formula & symmetry & case & method & volume [Å³/atom] & expt. \\
\hline
ZrTaReMoS8 & Pmm2 & - & r2SCAN+D3(BJ) & 19.1 & - \\
LaPt2Cu2 & P4/mmm & - & DFT-PBEsol & 18.1 & - \\
PdCl3F & Cm & - & DFT-r2SCAN & 20.3 & - \\
CdGa & P-6m2 & - & DFT-PBEsol & 20.0 & - \\
ZrTi3Mo6Cr2 & R3m & - & BEEF-vdW & 16.5 & - \\
CuSc3O6 & Ibca & - & DFT-r2SCAN & 11.5 & - \\
BaMg5Ag2 & Immm & - & DFT-r2SCAN & 25.7 & - \\
Ti2NbMn3 & P4/mmm & [001] axis strained uniaxially by -1.5% & DFT-r2SCAN & 13.3 & - \\
Zn2Cu3Ge & R-3m & - & r2SCAN+SOC & 13.4 & - \\
TiRhAg2 & I4/mmm & pressurized to 4.5 GPa & r2SCAN-L & 15.5 & - \\
zinc-blende BP & F-43m & -3% biaxial strain in the (110) plane & PET-OMat-S (machine-learned potential) & 11.1 & unstrained BP (F-43m): volume 11.68 Å³/atom (diffraction) \\
Rh3Tl2S2 & R-3m & - & DFT-r2SCAN & 18.8 & - \\
Ga2SiTe & I-42d & [001] axis strained uniaxially by -2% & PBEsol+D3 & 25.2 & - \\
Be2Zn3S5 & R3m & [0001] axis strained uniaxially by +2.4% & PET-OMAD-S+D3(BJ) (machine-learned potential) & 16.9 & - \\
neon (Ne) & Fm-3m & - & PET-MAD-S 1.6+D3(BJ) (machine-learned potential) & 16.9 & - \\
Bi4Se3Te3 & R3m & - & rev-vdW-DF2 & 31.7 & - \\